When tetragonal MgO4Zn3 (space group P-4m2) (in the unit cell of CdZn3O4) is calculated with r²SCAN0, the calculated band-gap energy is 3.71 eV. Experiment gives Mg0.25Zn0.75O (alloy, wurtzite, P63mc) a band gap of 3.8 eV (film, 300 K, optical absorption).

We ran r²SCAN+U+rVV10 shifted to the HSE06 gap on triclinic Cl6Cs2TiTl (space group P-1) and found that its calculated absorption edge offset above Eg is 0.25 eV, its absorption threshold for vertical transitions at α = 10 μm⁻¹ is 4.81 eV, its direct absorption coefficient at 589 nm is 0.00 per μm and its ideal solar cell efficiency η (thickness L = 0.5 μm, direct absorption) is 1.4 %.

When a thin (010)-oriented layer of Ag2Cl3Rb (with a thickness of about 8 Å, orientation given in the ordered crystal's own axes) is calculated with LDA, the calculated direct gap Eg,dir is 1.994 eV.

We ran optB88-vdW on monoclinic Ca2N2Ni (space group C2/m) and found that its D(E) averaged from about 0.2 eV below to about 0.2 eV above EF is 0.382 states/eV per atom.

We ran r²SCAN+rVV10 on rhombohedral AsCuGeS (space group R3m) and found that its shear modulus G is 40 GPa and its elastic modulus is 103 GPa.

When tetragonal AgCuO4P (space group I-4) is calculated with r²SCAN, the vibrational free energy F_vib at T = 50 K is 75 meV atom⁻¹, the vibrational free energy F_vib at T = 100 K is 73 meV atom⁻¹, the vibrational free energy F_vib at T = 200 K is 60 meV atom⁻¹, the vibrational free energy F_vib at T = 298 K is 41 meV atom⁻¹, the vibrational free energy F_vib at T = 600 K is -53 meV atom⁻¹ and the vibrational free energy F_vib at T = 1000 K is -230 meV atom⁻¹.

When monoclinic Co2NbTa (space group P2_1/m) is calculated with r²SCAN, the elastic constant C44 is 121 GPa, the elastic constant C55 is 57.0 GPa, the elastic constant C66 is 132 GPa, the elastic constant C15 is 52.7 GPa, the elastic constant C25 is -6.8 GPa and the elastic constant C35 is -31.0 GPa.

When tetragonal IrMg3Sr (space group P4/nmm) is calculated with r²SCAN, the free-carrier plasma energy without interband screening is 4.44 eV, the lowest bare plasma energy over all polarisations is 4.25 eV, the lowest-energy plasmon is 9.46 eV, the solar energy absorption of an opaque layer is 51 %, the visible transmittance T_vis at a film thickness of 10 nm is 32 % and the spectral extent of optical hyperbolicity is 0.00 eV.

We ran PET-MAD-S 1.6 (machine-learned potential) on hexagonal MgRhZn (space group P-62m) and found that its atomic volume is 15.9 Å^3/atom.

We ran r²SCAN on hexagonal P7Ru12Sc2 (space group P-6) (remark: metallic, and in good metals electrons carry most of the heat) and found that its electronic part of the thermal conductivity at room temperature derived from the electrical resistivity via the W–F law is 7.3 W/mK, its Pugh's ratio B/G is 2.36, its longitudinal sound velocity is 6.63 km/s, its transverse sound velocity is 3.45 km/s, its Debye-averaged speed of sound is 3.86 km/s, its characteristic Debye temperature Θ is 479 K and its minimum lattice thermal conductivity κ_min is 1.3 W/mK.

We ran r²SCAN on rhombohedral Ir2Te3 (space group R-3c) and found that its interband transition threshold is 0.32 eV, its solar energy absorption of an opaque layer is 51 %, its visible transmittance T_vis at a film thickness of 10 nm is 23 %, its spectral extent of optical hyperbolicity is 0.00 eV and its mean ε2 over 800–2500 nm (interband only, no Drude term) is 15.

We ran r²SCAN on orthorhombic Ni3Pt13 (space group Amm2) and found that its average net Bader charge per Ni atom is 0.55 e and its average net Bader charge per Pt atom is -0.13 e.